The measured first ionization energy of oxygen (O) is 1314 kJ/mol. Lutetium (Lu) has a first ionization energy of 524 kJ/mol. The first ionization energy of the actinium (Ac) atom is 519 kJ/mol. Fluorine (F)'s first ionization energy is 1681 kJ/mol.